Computed values

We ran HSE06 on chlorine at the selenium position (4-fold site) in monoclinic PbCd3Se2Te2 [Cm, No. 8] (substitution level 1/8) and found that its calculated largest energy gap near the Fermi level is 1.459 eV and its calculated highest occupied to lowest unoccupied eigenvalue gap is 0.000 eV. In the lab, undoped In2Te3 (F-43m) shows a band gap of 1.0 eV (298 K). When sulfur at the tellurium position (3-fold site) in monoclinic indium telluride In2Te3 [Cm, No. 8] (substitution level 1/21) is calculated with HSE06, the calculated largest energy gap near the Fermi level is 0.847 eV and the calculated highest occupied to lowest unoccupied eigenvalue gap is 0.847 eV. When HfZrGe2O8 [Pm] is calculated with HISS+SOC, the calculated largest energy gap near the Fermi level is 4.921 eV and the calculated highest occupied to lowest unoccupied eigenvalue gap is 4.921 eV. We ran B3LYP on Ca substituting for Ga in Ga2S2Te [I41md] (6.25% Ca) (remark: doubtful: the cells may differ in a second way, such as a distortion that only some of them made, so their differences needn't come from the stated change) and found that its calculated largest energy gap near the Fermi level is 2.364 eV. Measurements on MgTi2O5 (Cmcm) find a band gap of 3.6 eV (298 K). We ran HSE06 on monoclinic magnesium titanium oxide MgTi2O5 [C2/c, No. 15] and found that its calculated largest energy gap near the Fermi level is 4.401 eV and its calculated highest occupied to lowest unoccupied eigenvalue gap is 4.401 eV. In experiments on CdSe (phase not stated), the band gap is 1.7 eV (n-type electrode). We ran B1WC on CdSe [Fm-3m] and found that its calculated largest energy gap near the Fermi level is 0.344 eV and its calculated highest occupied to lowest unoccupied eigenvalue gap is 0.344 eV. We ran HSE06 on Li substituting for Na (site 1 of 2) in Na2ZnO2 [P21/c] (1 in 16) and found that its calculated largest energy gap near the Fermi level is 3.103 eV and its calculated highest occupied to lowest unoccupied eigenvalue gap is 3.103 eV. As measured, undoped MgSiO3 (enstatite, Pbca) has a band gap of 8.8 eV (300 K, normal-incidence specular reflectance). We ran optB88-vdW on Sn substituting for Si in bridgmanite (MgSiO3) [Pnma] (12.5% Sn) and found that its calculated largest energy gap near the Fermi level is 4.695 eV and its calculated highest occupied to lowest unoccupied eigenvalue gap is 4.695 eV. When cadmium at the thallium position in orthorhombic thallium tin bromide TlSn2Br5 [Fmmm, No. 69] (substitution level 1/4) is calculated with LDA, the calculated largest energy gap near the Fermi level is 1.153 eV and the calculated highest occupied to lowest unoccupied eigenvalue gap is 0.090 eV. When Sr6ZrO8 [Fm-3m] is calculated with GW (G0W0@r2SCAN), the calculated largest energy gap near the Fermi level is 5.321 eV and the calculated highest occupied to lowest unoccupied eigenvalue gap is 5.321 eV. In experiments on MgZn3Te4 (alloy, F-43m), the band gap is 2.4 eV (UV-vis-NIR transmittance). We ran HSE06 on orthorhombic magnesium zinc telluride MgZn3Te4 [Amm2, No. 38] and found that its calculated largest energy gap near the Fermi level is 2.175 eV and its calculated highest occupied to lowest unoccupied eigenvalue gap is 2.175 eV. We ran PBEsol on rhombohedral AsP3 [R3, No. 146] and found that its calculated largest energy gap near the Fermi level is 0.538 eV and its calculated highest occupied to lowest unoccupied eigenvalue gap is 0.538 eV.